First-principles data

Na2YScSe3S in Pm by r2SCAN meta-GGA → V/N 24 Å3/atom
PbP2N4 in P63 by r2SCAN meta-GGA → V/N 13 Å3/atom
K(NH3)2NH2 in C2221, no. 20 by r2SCAN+rVV10 → V/N 9 Å3/atom
CaNiPN in P4/nmm, no. 129 by vdW-DF-cx → V/N 13 Å3/atom
Ni12Al11Si in P3 by r2SCAN meta-GGA → V/N 12 Å3/atom
Heusler ZrPd2Al in Fm-3m, no. 225 by WC → V/N 16 Å3/atom
ZnCdNbN3 in Cm, no. 8 by GGA-PBEsol → V/N 14 Å3/atom
In2GaAs2Sb in P1 by r2SCAN+D3(BJ) → V/N 28 Å3/atom
cuprous oxide in Pn-3m, no. 224, +1.5% uniaxial deformation along [110] by r2SCAN meta-GGA → V/N 13 Å3/atom [lab value: unstrained Cu2O (Pn-3m): volume 12.97 Å³/atom (diffraction)]
Sr3V1.75Ti0.25O7 in I4/mmm, no. 139, random solid solution by r2SCAN+U → V/N 13 Å3/atom
LaYSeS in Cm, no. 8 by HSE06 hybrid DFT → V/N 24 Å3/atom
Cs2TeI2Cl4 in I4/mmm, no. 139 by r2SCAN+rVV10 → V/N 36 Å3/atom
CoAg6Al in P4/mmm, no. 123 by r2SCAN meta-GGA (remark: not the ground state) → V/N 16 Å3/atom
RbK2P in Fm-3m, no. 225 by r2SCAN meta-GGA → V/N 32 Å3/atom
TiMnSi2 in Pbam, no. 55 by r2SCAN meta-GGA → V/N 13 Å3/atom
Cs2AgNbS4 in Fddd, no. 70 by HSEsol → V/N 32 Å3/atom [lab value: volume 32.21 Å³/atom (diffraction)]